Simulation summary

According to r2SCAN+U, Sc3VO6 in #206 has a largest local moment of 1.58 μ_B, a saturation magnetisation μ_0M_s of 0.00 T and an energetic preference for ferromagnetism over the lowest-lying alternative ordering of -1 meV per magnetic atom. According to r2SCAN+U, GdYBi22Cu8O48 in P1 (remark: the magnetic order is undecided) has a largest local moment of 6.87 μ_B, a saturation magnetisation μ_0M_s of 0.07 T and an energetic preference for ferromagnetism over the lowest-lying alternative ordering of 0.0 meV per magnetic atom. At the DFT-r2SCAN level, TlPb6MnFeSi6O21 in #148 shows a largest local moment of 4.32 μ_B, a saturation magnetisation μ_0M_s of 0.00 T and an energetic preference for ferromagnetism over the lowest-lying alternative ordering of -4 meV per magnetic atom. At the r2SCANh level, Mn2TcO6 in #162 shows a largest local moment of 2.48 μ_B, a saturation magnetisation μ_0M_s of 0.00 T and an energetic preference for ferromagnetism over the lowest-lying alternative ordering of -52 meV per magnetic atom. At the r2SCAN+U level, CrVO4 in #76 shows a largest local moment of 2.34 μ_B, a saturation magnetisation μ_0M_s of 0.58 T and an energetic preference for ferromagnetism over the lowest-lying alternative ordering of 8 meV per magnetic atom. Experimentally, CrVO4 (CrVO4 type, Cmcm) has an ordered moment of 2.1 μB (for Cr, neutron diffraction). At the r2SCAN+U level, Ni34Zr3O40 in #139 shows a largest local moment of 1.67 μ_B, a saturation magnetisation μ_0M_s of 0.00 T and an energetic preference for ferromagnetism over the lowest-lying alternative ordering of -102 meV per magnetic atom. According to r2SCAN+rVV10, Y4TeS2 in #166 (remark: the magnetic order is undecided) has a largest local moment of 0.04 μ_B, a saturation magnetisation μ_0M_s of 0.01 T, an absolute value of the spin polarization at E_F of 50 % and an energetic preference for ferromagnetism over the lowest-lying alternative ordering of 3 meV per magnetic atom. According to DFT-r2SCAN, BaMn3Se4 in #63 has a largest local moment of 4.43 μ_B, a saturation magnetisation μ_0M_s of 0.00 T and an energetic preference for ferromagnetism over the lowest-lying alternative ordering of -88 meV per magnetic atom. At the DFT-r2SCAN level, Sr11Ta3O18 in #150 shows a largest local moment of 0.22 μ_B, a saturation magnetisation μ_0M_s of 0.00 T and an energetic preference for ferromagnetism over the lowest-lying alternative ordering of -31 meV per magnetic atom. According to DFT-r2SCAN, ZrReSi in #129 (remark: the magnetic order is undecided) has a largest local moment of 0.20 μ_B, a saturation magnetisation μ_0M_s of 0.07 T, an absolute value of the spin polarization at E_F of 3 % and an energetic preference for ferromagnetism over the lowest-lying alternative ordering of 3 meV per magnetic atom. According to r2SCAN+U, YPtCrO5 in #33 has a largest local moment of 2.38 μ_B, a saturation magnetisation μ_0M_s of 0.00 T and an energetic preference for ferromagnetism over the lowest-lying alternative ordering of -1 meV per magnetic atom. At the DFT-r2SCAN level, CuTiMoO6 in C2 shows a largest local moment of 0.64 μ_B, a saturation magnetisation μ_0M_s of 0.00 T and an energetic preference for ferromagnetism over the lowest-lying alternative ordering of -12.1 meV per magnetic atom. According to DFT-r2SCAN, CrPt6Al in #123 has a largest local moment of 3.17 μ_B, a saturation magnetisation μ_0M_s of 0.30 T, an absolute value of the spin polarization at E_F of 41 % and an energetic preference for ferromagnetism over the lowest-lying alternative ordering of 17 meV per magnetic atom. According to DFT-r2SCAN, schreibersite (Fe3P) has a largest local moment of 2.66 μ_B, a saturation magnetisation μ_0M_s of 1.79 T, an absolute value of the spin polarization at E_F of 36 % and an energetic preference for ferromagnetism over the lowest-lying alternative ordering of 49 meV per magnetic atom. In experiments on Fe3P (I-4), the ordered moment is 2.12 μB (Fe3P type, for Fe, Fe(I) site, neutron diffraction) and the saturation magnetisation is 1.19 T (tetragonal, 293 K). According to r2SCAN+U, RbUO3 in Pm-3m has a largest local moment of 0.94 μ_B, a saturation magnetisation μ_0M_s of 0.00 T and an energetic preference for ferromagnetism over the lowest-lying alternative ordering of -16 meV per magnetic atom. In the lab, it shows an ordered moment of 0.2 μB (for U, roughly, at a low temperature, by neutron diffraction, on a powder). At the DFT-r2SCAN level, BaCuTiTe3 in #63 (remark: the magnetic order is undecided) shows a largest local moment of 0.98 μ_B, a saturation magnetisation μ_0M_s of 0.07 T and an energetic preference for ferromagnetism over the lowest-lying alternative ordering of 0.0 meV per magnetic atom. At the r2SCAN+U level, Ta2V4O9 in P-3c1 shows a largest local moment of 2.16 μ_B, a saturation magnetisation μ_0M_s of 0.00 T and an energetic preference for ferromagnetism over the lowest-lying alternative ordering of -184 meV per magnetic atom. At the DFT-r2SCAN level, V4Fe8Ga3Si in #221 shows a largest local moment of 1.98 μ_B, a saturation magnetisation μ_0M_s of 0.00 T and an absolute value of the spin polarization at E_F of 0.00 %. According to DFT-r2SCAN, MgCoS2 in R3m has a largest local moment of 2.35 μ_B, a saturation magnetisation μ_0M_s of 0.00 T and an energetic preference for ferromagnetism over the lowest-lying alternative ordering of -81.2 meV per magnetic atom. According to DFT-r2SCAN, FePdAs in #119 has a largest local moment of 2.98 μ_B, a saturation magnetisation μ_0M_s of 0.00 T, an absolute value of the spin polarization at E_F of 0.00 % and an energetic preference for ferromagnetism over the lowest-lying alternative ordering of -252.9 meV per magnetic atom. At the r2SCAN+rVV10 level, VSb2I2 in #166 (remark: the magnetic order is undecided) shows a largest local moment of 2.70 μ_B, a saturation magnetisation μ_0M_s of 0.21 T and an energetic preference for ferromagnetism over the lowest-lying alternative ordering of 1 meV per magnetic atom. At the DFT-HSE06 level, MgMn4O8 in #44 shows a largest local moment of 3.29 μ_B, a saturation magnetisation μ_0M_s of 0.00 T and an energetic preference for ferromagnetism over the lowest-lying alternative ordering of -12 meV per magnetic atom. At the DFT-HSE06 level, KLiLa5MoTc4O18 in #1 shows a largest local moment of 1.62 μ_B, a saturation magnetisation μ_0M_s of 0.09 T and an energetic preference for ferromagnetism over the lowest-lying alternative ordering of -199 meV per magnetic atom. According to r2SCAN+U, Cu2NiTeO6 in #24 has a largest local moment of 1.68 μ_B, a saturation magnetisation μ_0M_s of 0.11 T and an energetic preference for ferromagnetism over the lowest-lying alternative ordering of -10 meV per magnetic atom. At the r2SCAN+rVV10 level, Ti6AuGa in #200 (remark: the magnetic order is undecided) shows a largest local moment of 0.34 μ_B, a saturation magnetisation μ_0M_s of 0.00 T, an absolute value of the spin polarization at E_F of 0.00 % and an energetic preference for ferromagnetism over the lowest-lying alternative ordering of -1 meV per magnetic atom. At the revTPSS level, ScFeCo2 in #166 shows a largest local moment of 2.46 μ_B, a saturation magnetisation μ_0M_s of 1.00 T, an absolute value of the spin polarization at E_F of 41 % and an energetic preference for ferromagnetism over the lowest-lying alternative ordering of 88 meV per magnetic atom. At the DFT-r2SCAN level, ScNi2Pd4 in #11 (remark: the magnetic order is undecided) shows a largest local moment of 0.87 μ_B, a saturation magnetisation μ_0M_s of 0.19 T, an absolute value of the spin polarization at E_F of 49 % and an energetic preference for ferromagnetism over the lowest-lying alternative ordering of 0.0 meV per magnetic atom. According to r2SCAN+U+rVV10, CuNi4O5 in #2 has a largest local moment of 1.65 μ_B and a saturation magnetisation μ_0M_s of 0.00 T. According to DFT-r2SCAN, La3Hf4N3 in P-3 (remark: the magnetic order is undecided) has a largest local moment of 0.09 μ_B, a saturation magnetisation μ_0M_s of 0.01 T and an absolute value of the spin polarization at E_F of 5 %. According to r2SCAN+rVV10, Cu2NiSn3S8 in R-3m has a largest local moment of 1.40 μ_B, a saturation magnetisation μ_0M_s of 0.00 T and an energetic preference for ferromagnetism over the lowest-lying alternative ordering of -27 meV per magnetic atom. At the DFT-r2SCAN level, Co5Rh16Ge7 in P4/mmm shows a largest local moment of 2.37 μ_B, a saturation magnetisation μ_0M_s of 0.50 T, an absolute value of the spin polarization at E_F of 5 % and an energetic preference for ferromagnetism over the lowest-lying alternative ordering of 44 meV per magnetic atom. At the r2SCAN+U level, RhVOF4 in #2 (remark: the magnetic order is undecided) shows a largest local moment of 1.53 μ_B, a saturation magnetisation μ_0M_s of 0.27 T and an energetic preference for ferromagnetism over the lowest-lying alternative ordering of 0.0 meV per magnetic atom.